{"compound": "RbKAs3", "space_group": "Fmmm", "method": "r²SCAN+rVV10", "EFG tensor eigenvalue V_zz for Rb [×10²¹ V/m²]": 2.78, "η of the EFG at Rb": 0.44, "abs(C_Q) for Rb [MHz]": 8.98, "highest NQR transition frequency for Rb [MHz]": 4.63, "EFG tensor eigenvalue V_zz for K [×10²¹ V/m²]": 1.08, "η of the EFG at K": 0.05}
{"compound": "Al2Ga3V4", "space_group": "C2/m", "method": "r2SCAN meta-GGA", "remark": "metallic, and in good metals electrons carry most of the heat", "B/G": 1.56, "compressional wave velocity [km s⁻¹]": 5.95, "transverse acoustic velocity [km s⁻¹]": 3.49, "average sound velocity [km s⁻¹]": 3.87, "Debye temp. [K]": 473, "minimal lattice thermal conductivity (k_min) [W/mK]": 1.2}
{"compound": "Tl2KCl3", "space_group": "Immm", "method": "r²SCAN+rVV10", "calculated minimum direct energy gap [eV]": 3.38, "calculated E_g (with SOC) [eV]": 3.05}
{"compound": "Ir2Sr3Ge2", "space_group": "Pbcm", "method": "r2SCAN meta-GGA", "atomic volume [Å^3/atom]": 24}
{"compound": "GaPt4La2As3", "space_group": "P-4m2", "method": "r2SCAN meta-GGA", "unscreened Drude ħω_p [eV]": 4.07, "unscreened plasma energy (minimum over polarisation directions) [eV]": 3.43, "energy of the lowest plasmon mode [eV]": 13.43, "α_s (opaque sample) [%]": 48, "fraction of daylight transmitted by a 10-nm-thick film [%]": 30, "hyperbolic bandwidth [eV]": 0.00}
{"compound": "Ag3K3As2", "space_group": "R-3m", "method": "r²SCAN-L", "atomic volume [Å^3/atom]": 28, "observed": "volume 27.64 Å³/atom (diffraction)"}
{"compound": "C10H10O2S2", "space_group": "C2/c", "method": "HSE06 hybrid DFT", "calculated minimum direct energy gap [eV]": 4.60, "calculated E_g (with SOC) [eV]": 4.55}
{"compound": "Rh9Ti3Y3Si2", "space_group": "P-62m", "method": "r2SCAN meta-GGA", "average Bader volume of Y [Å3]": 13.7, "average Bader volume of Ti [Å3]": 10.0, "average Bader volume of Rh [Å3]": 20.3, "average Bader volume of Si [Å3]": 10.7}
{"compound": "CrAlCe3S7", "space_group": "P63", "method": "r2SCAN meta-GGA", "mean Bader charge on cerium atoms [e]": 1.91, "mean Bader charge on aluminum atoms [e]": 2.35, "mean Bader charge on chromium atoms [e]": 1.20, "mean Bader charge on sulfur atoms [e]": -1.33}
{"compound": "PtNa2S2", "space_group": "Immm", "system": "uniaxial strain ε = -0.8% along [010]", "method": "optPBE-vdW", "atomic volume [Å^3/atom]": 20}
{"compound": "Ga4ZnMn5", "space_group": "P4/mmm", "system": "ε_biax = +2.4% in the (001) plane", "method": "SOGGA11", "total magnetic moment per atom [μB/atom]": 1.2}
{"compound": "Ti2V3Mn", "space_group": "R-3m", "method": "r2SCAN meta-GGA", "unscreened Drude ħω_p [eV]": 3.54, "unscreened plasma energy (minimum over polarisation directions) [eV]": 3.22, "energy of the lowest plasmon mode [eV]": 10.30, "quasi-static Q_LSPR (−ε_1/ε_2) at 633 nm": 0.02, "α_s (opaque sample) [%]": 37, "fraction of daylight transmitted by a 10-nm-thick film [%]": 13}
{"compound": "SmCo3Ga2", "space_group": "P6/mmm", "method": "r2SCAN meta-GGA", "max. spin moment in a sphere (excl. 4f moments) [Bohr magnetons]": 1.85}
{"compound": "Y3Mg3PdCuAg", "space_group": "P-6", "method": "r2SCAN meta-GGA", "number of electrons in occupied 4d states per Ag atom": 9.8, "centroid of the occupied Ag 4d PDOS (E_F = 0) [eV]": -5.38}
{"compound": "Mo3WSe4S4", "space_group": "P3m1", "method": "HSE06+SOC", "Seebeck coefficient S_a of the undoped material at 600 K [μV K⁻¹]": -225, "Seebeck coefficient S_a of the undoped material at 900 K [μV K⁻¹]": -150}
{"compound": "Ba12Cl5F19", "space_group": "P-62m", "method": "r2SCAN meta-GGA", "remark": "signs depend on the cell's orientation", "piezoelectric matrix element e11 (stress-charge form) [C/m²]": 0.08}
{"compound": "AlV2C MAX phase", "space_group": "P63/mmc", "system": "ε_biax = -0.5% in the (10-10) plane", "method": "HISS", "mean density of states in a window of roughly ±0.2 eV centred on E_F [states/eV per atom]": 0.397, "E_strained − E_unstrained [meV/atom]": 0.422, "mean biaxial stress (tension positive) [GPa]": -1.728}
{"compound": "Ni10ZrSc", "space_group": "Pmmm", "method": "r2SCAN meta-GGA", "mean Bader charge on scandium atoms [e]": 1.67, "mean Bader charge on zirconium atoms [e]": 1.77, "mean Bader charge on nickel atoms [e]": -0.34}
{"compound": "K2NiF4-type MgRb2F4", "space_group": "I4/mmm", "method": "r2SCAN meta-GGA", "F_vib including zero-point energy at 50 K [meV/atom]": 41, "F_vib including zero-point energy at 100 K [meV/atom]": 38, "F_vib including zero-point energy at 200 K [meV/atom]": 22, "F_vib including zero-point energy at 298 K [meV/atom]": -3, "F_vib including zero-point energy at 600 K [meV/atom]": -122, "F_vib including zero-point energy at 1000 K [meV/atom]": -338}
{"compound": "Zn2La3Sb3O14", "space_group": "R-3m", "method": "r2SCAN meta-GGA", "atomic volume [Å^3/atom]": 13}
{"compound": "shandite-type Tl2Pd3S2", "method": "r2SCAN meta-GGA", "atomic volume [Å^3/atom]": 20}
{"compound": "Ba3Ta2VO9", "space_group": "P-3m1", "method": "HSE06 hybrid DFT", "calculated minimum direct energy gap [eV]": 2.19, "calculated E_g (with SOC) [eV]": 1.92}
{"compound": "Li4YSbO6", "space_group": "C2", "method": "r²SCAN+SOC", "hole-band spin splitting [meV]": 0.00, "magnitude of the conduction-band spin splitting [meV]": 0.00}
{"compound": "MnFe4Hg", "space_group": "P4/nmm", "method": "r2SCAN meta-GGA", "total magnetic moment per atom [μB/atom]": 2.4}
{"compound": "Al2Bi2CaO7", "space_group": "R32", "method": "r2SCAN meta-GGA", "bulk modulus [GPa]": 65}
{"compound": "Y2IrAl4Ge2", "space_group": "I4/mmm", "method": "r2SCAN meta-GGA", "energy below which phonons contribute half of the electrical resistivity at 77 K [meV]": 16}
{"compound": "WSrN3", "space_group": "C2/m", "method": "r2SCAN meta-GGA", "bulk modulus [GPa]": 103}
{"compound": "CaMgNiH4", "space_group": "P213", "method": "r2SCAN meta-GGA", "max. polar LO freq. [cm^-1]": 1653}
{"compound": "K6Cl5F", "space_group": "C2/m", "method": "r2SCAN meta-GGA", "band gap E_g neglecting spin-orbit coupling (r2SCAN) [eV]": 5.84}
{"compound": "Co2V2O11Se2", "space_group": "P21/m", "system": "(001)-oriented surface, outermost layer 2 O, subsurface Se", "method": "r²SCAN+U", "local magnetic moment of the topmost Co atoms [Bohr magnetons]": 2.62}
{"compound": "Zr4YO9", "space_group": "P1", "method": "r2SCAN meta-GGA", "C24 [GPa]": 9.1, "C25 [GPa]": 12.4, "C26 [GPa]": -28.1, "C34 [GPa]": -17.8, "C35 [GPa]": 9.0, "C36 [GPa]": 9.3}
{"compound": "NbMo3N4", "space_group": "I4/mmm", "method": "HSE06 hybrid DFT", "calculated energy gap [eV]": 0.0}